When Fe2P (R-3m) is calculated with r2SCAN, the volume is 13 Å3/atom. In the lab, Fe2P (P-62m) shows a volume of 10.77 Å³/atom (diffraction).
We ran PBEsol on Ge3N4 (P31c) and found that its volume is 12 Å3/atom.